DFT results

Within HSE, La2MgMnO6 (space group C2/m) is found to have a theoretical direct band gap of 4.24 eV.
ScYSe₂ (space group P4/mmm) was studied in r²SCAN, where its ΔEf equals -1.89 eV atom⁻¹.
Zn₃TeS₂ (space group I2₁2₁2₁) was studied in GGA-PBEsol, where its lowest optical-branch frequency at the BZ center (negative for an imaginary mode) equals 44.42 1/cm.
Ag2F5 (space group C2/c) was studied in r²SCAN, where its ΔEf equals -1.20 eV atom⁻¹.
Ir₄Zr₂MgY (space group R3̄m) was studied in r²SCAN, where its σ_abs/V for a small spherical nanoparticle in water at λ = 400–700 nm equals 16 μm²/μm³ and its σ_abs/V for a small spherical nanoparticle in water at λ = 700–1350 nm equals 6.1 μm²/μm³.
ordered In₀.₂₅Ga₀.₇₅As₀.₅Sb₀.₅ (space group Pm) was studied in DFT-LDA, where its theoretical VBM–CBM gap equals 0.00 eV.
NiCu₂GeO₄ (space group P2/m) was studied in r2SCAN+U, where its magnetic moment per atom equals 0.00 μB per atom.
K2S2O5 (space group P21/m) (-2.25% biaxial strain in the (001) plane) was studied in HSE, where its theoretical VBM–CBM gap equals 4.91 eV.
In₆SbO₁₂ (space group R3̄) was studied in r²SCAN, where its volume dependence of the magnetic moment, ∂ln m/∂ln V equals 0.21 and its bulk modulus (K) equals 170 GPa.
UBaNaO₄ (space group I4mm) was studied in r2SCAN+U, where its average atomic basin volume of sodium from Bader analysis equals 10.9 Å3, its average atomic basin volume of barium from Bader analysis equals 25.6 Å3, its average atomic basin volume of uranium from Bader analysis equals 15.2 Å3 and its average atomic basin volume of oxygen from Bader analysis equals 18.1 Å3.
Within r²SCAN, Sn₄CuTi (space group P4/mcc) is found to have a Drude plasma frequency of 4.11 eV, a square root of the mean-square Fermi velocity of 5.48 ×10⁵ m/s, a ρ0 × λ of 18.1 ×10⁻¹⁶ Ω m², a lowest Drude plasma frequency of 3.97 eV, a highest plasma frequency ωp in any direction of 4.38 eV and an electrical resistivity times electron mean free path (ρ·λ) for transport along the best axis of 16.0 ×10⁻¹⁶ Ω m².
Within r2SCAN+rVV10 shifted to the HSE06 gap, C₁₄H₁₂Br₂N₂Pb (space group C2/c) is found to have a refractive index at 22° from [001] at a wavelength of 589 nm of 1.80, a refractive index at 589 nm for light polarized along b of 2.07 and a 589 nm refractive index along an indicatrix axis inclined at 44° to a of 2.21.
Li on Zn's site in ZnAl2O4 spinel (space group Fd-3m) was studied in DD-RSH-CAM (remark: further charges may be stable), where its zero-phonon line for electron capture in charge state 0 equals 5.86 eV, its Franck–Condon relaxation energy on electron trapping by the 0 charge state equals 1.73 eV, its average phonon energy ⟨ħω⟩ for electron trapping at a defect of charge 0 equals 75 meV, its lower limit on the Huang–Rhys factor for electron capture by a center of charge 0 equals 23.2, its classical barrier for electron capture by multiphonon emission at a center of charge 0 equals 2.45 eV and its PL band maximum ħω_max for radiative capture of a CBM electron in charge state 0 equals 4.13 eV.
Within r²SCAN, ZnPdTi (space group P4/nmm) is found to have a real relative permittivity (n² − k²) at 633 nm of -6.7 and an ε″(633 nm) of 35.
When Co25Ba6S27 (Pm-3m) is measured, the volume is 17.41 Å³/atom (diffraction). Within r²SCAN, Co₂₅Ba₆S₂₇ (space group P1̄) is found to have a cell volume per atom of 18.2 A^3/atom.
Within HSE, Ir₇Fe (space group Fm3̄m) (5 GPa) (remark: not the ground state; without LO-TO splitting) is found to have an ω_max(Γ) of 224 1/cm.